Q: What does r2SCAN give for BaBe2(BO3)F3 (P63)?
A: The formation energy is -3.37 eV/atom.

Task: estimate the r2SCAN result for pyrite-type SiAs2 (Pa-3).
Answer: formation energy 0.03 eV/atom
Measurements on SiAs2 (Pbam) find a formation enthalpy of -11.1 kJ/mol (298 K, direct synthesis drop calorimetry).

Q: What does r2SCAN give for Pt5GaP (P4/mmm)?
A: The formation energy is -0.50 eV/atom.

Task: estimate the RPA@r2SCAN result for InVO4 (I41/a).
Answer: formation energy -2.11 eV/atom

Task: estimate the r2SCAN result for Zr3Ni4 (R-3).
Answer: formation energy -0.42 eV/atom

Task: estimate the r2SCAN+D3 result for CaV2O6 (C2/m).
Answer: formation energy -2.81 eV/atom
In the lab, it shows a formation enthalpy of -2329.3 kJ/mol, or -2.6824 eV/atom (single crystal, 298 K).

Q: What does PBEsol give for Ca4ZnCu5Sn2 (Amm2)?
A: The formation energy is -0.30 eV/atom.

Q: What does optB88-vdW give for rocksalt TbN?
A: The formation energy is -1.91 eV/atom.
Measurements on TbN (Fm-3m) find a formation enthalpy of -350 kJ/mol (powder, 298 K, oxide melt solution calorimetry).

Task: estimate the PET-OMat-S (machine-learned potential) result for NbMoAs2 (P3m1).
Answer: formation energy -0.40 eV/atom

Task: estimate the PBEsol+D3(BJ) result for HgTe (P6422).
Answer: formation energy -0.05 eV/atom
When HgTe (F-43m) is measured, the formation enthalpy is -7.6 kcal/mol (298 K).

Q: What does SevenNet-0 (machine-learned potential) give for Y3Co7Pd2 (R-3m)?
A: The formation energy is -0.28 eV/atom.

Q: What does r2SCAN give for Zr3WOs3 (R-3)?
A: The formation energy is -0.42 eV/atom.

Q: What does SevenNet-0 (machine-learned potential) give for BaCuF6 (R-3m)?
A: The formation energy is -2.18 eV/atom.

Task: estimate the WC result for Ti2TaAlC2 (P3m1) (remark: doubtful: it includes the strain energy of another functional's geometry).
Answer: formation energy -0.80 eV/atom

Q: What does MACE-MPA-0 (machine-learned potential) give for LaNb2Al4 (I4/mmm)?
A: The formation energy is -0.39 eV/atom.

Q: What does r2SCANh give for alpha-CdSO4?
A: The formation energy is -1.55 eV/atom.
Experiment gives it a formation enthalpy of -933.5 kJ/mol (298 K).